DFT results

| Formula | Space group | Theory | Result | measured |
|---|---|---|---|---|
| C16H22N2O4S | P1 | r2SCAN+rVV10 | volume 9 Å³/atom | volume 9.77 Å³/atom (173 K, diffraction) |
| MgPtCl4 | Cmmm | HSE | theoretical band gap 2.8 eV | - |
| BaSrFe4O8 | Cmc21 | HSE | sizes of the largest moments within atomic spheres (Fe) 3.72 μB | - |
| Sr$_{2}$Os$_{3}$B$_{5}$ | No. 5 | r²SCAN | colour CIELAB (L*) 68; colour CIELAB (a*) -1; colour CIELAB (b*) 0.00; colour CIELAB (C*) 1 | - |